monoclinic HfW2O8 [C2/m] by DD-RSH-CAM → computed lowest direct bandgap 6.738 eV
monoclinic ZrTiSe2S2 [P2/m], +0.75% biaxial strain in the (100) plane by HSE06+D3 → computed lowest direct bandgap 0.992 eV, energy relative to the unstrained structure 0.978 meV/atom, average in-plane stress (tensile positive) 1.115 GPa
rhombohedral HgTlAs3O6 [R3] by HSE03 → computed lowest direct bandgap 3.006 eV, orientationally averaged effective hole mass (harmonic average) 1.265 mₑ, polycrystalline shear modulus in the Voigt-Reuss-Hill approximation 11.13 GPa, Young's modulus (Voigt–Reuss–Hill average) 29.58 GPa, elastic stiffness c11 41.00 GPa, elastic stiffness c12 22.34 GPa
KNO3 [R3m], -0.5% biaxial strain in the (10-10) plane by r2SCAN+D3(BJ) → computed lowest direct bandgap 3.521 eV
CaSnCl4 [C2/m] by HSE06 → computed lowest direct bandgap 3.908 eV
rhombohedral Ga4Al3PAs6 [R3m] by LDA → computed lowest direct bandgap 0.728 eV
tetragonal ordered Cd0.5Zn0.5Te [P-4m2], +3% uniaxial strain along [110] by HSE06 → computed lowest direct bandgap 1.654 eV, 50th-percentile optical transition energy 5.228 eV, energy relative to the unstrained structure 2.910 meV/atom, uniaxial stress (+ tensile, − compressive) 1.050 GPa
monoclinic ZrSeS4 [P2/m] by DD-RSH-CAM → computed lowest direct bandgap 1.583 eV
Ca6SnSe2S6 [Fm-3m] by TPSS → computed lowest direct bandgap 1.310 eV
K2Ti4O9 [C2/m], +2.4% uniaxial strain along [010] by DD-RSH-CAM → computed lowest direct bandgap 6.647 eV [lab value: unstrained K2Ti4O9 (C2/m): band gap = 3.54 eV (optical absorption edge)]
ScCuHfSe4 [Imma] by HSE06 → computed lowest direct bandgap 0.597 eV
Mg7Se2Te5 [R3m] by HSE06 → computed lowest direct bandgap 2.706 eV
(0 1 0)-oriented orthorhombic Ag2SiSe3 surface [Cmc21], 10.8 Å film by HSE06 → computed lowest direct bandgap 2.215 eV
rhombohedral ZnSe [R3m] by DSH+SOC → computed lowest direct bandgap 2.839 eV [lab value: ZnSe (cubic, F-43m): band gap = 2.67 eV (300 K)]
(1 1 0)-oriented tetragonal ordered LiBr0.5I0.5 surface [I-42d], 8.6 Å film by HSEsol → computed lowest direct bandgap 5.543 eV
trigonal Li2HfBr6 [P-31m], two-dimensional (2D) nanosheet, 2 layers by HSE06+D3 → computed lowest direct bandgap 4.613 eV
trigonal SrBeSbH [P3m1], on the lattice of CaBeSbH by WC → computed lowest direct bandgap 2.087 eV
Cd5S4Se [Cm], +4.5% uniaxial strain along [010] by PBEsol → computed lowest direct bandgap 0.772 eV
tetragonal CdHg2SeTe2 [I-4m2] by HSE06 → computed lowest direct bandgap 0.352 eV, orientationally averaged effective hole mass (harmonic average) 0.077 mₑ
rhombohedral Cs5CuSbAs [R3m] by rev-vdW-DF2 → computed lowest direct bandgap 1.152 eV
triclinic C31H16Br2N9 [P-1], at 1.5 GPa by HSE06+D3(BJ) (remark: doubtful: the cell isn't fully relaxed) → computed lowest direct bandgap 0.143 eV
tetragonal BaSrTi2O6 [P4mm], +1.6% biaxial strain in the (001) plane by r2SCAN → computed lowest direct bandgap 2.366 eV [lab value: BaSrTi2O6 (alloy, Pm-3m): smallest direct gap = 3.96 eV (film, optical transmittance)]
monoclinic Sn3Pb3S2Se4 [C2], -1% biaxial strain in the (010) plane by TPSSh (remark: doubtful: the run may have ended in a false, metastable or unconverged electronic or spin state) → computed lowest direct bandgap 0.233 eV
K2GeMoN4 [I-4] by r2SCAN+rVV10 → computed lowest direct bandgap 2.780 eV
rhombohedral ordered Hg0.5Cd0.5Se [R3m], on the lattice of HgZnSe2 by HSE06 → computed lowest direct bandgap 0.643 eV
cubic PbTi2GeO6 [Fm-3m], at 8 GPa by HSE06 → computed lowest direct bandgap 2.947 eV
tetragonal Rb2SrSnTe4 [I-42m] by HSE06 → computed lowest direct bandgap 2.017 eV
(11-20)-oriented rhombohedral MgHg2ZnS4 surface [R3m], 6.0 Å film by HSE06 → computed lowest direct bandgap 2.644 eV
Cd2SSe [Pmm2] by SCAN → computed lowest direct bandgap 1.117 eV
InGaB2As4 [P1], (010) surface, 3.7 Å film by HISS → computed lowest direct bandgap 2.441 eV
tetragonal InB3As4 [P-4m2] by HISS → computed lowest direct bandgap 0.955 eV
monoclinic Cs2SrSnGeTe4 [Cm] by mBJ → computed lowest direct bandgap 1.203 eV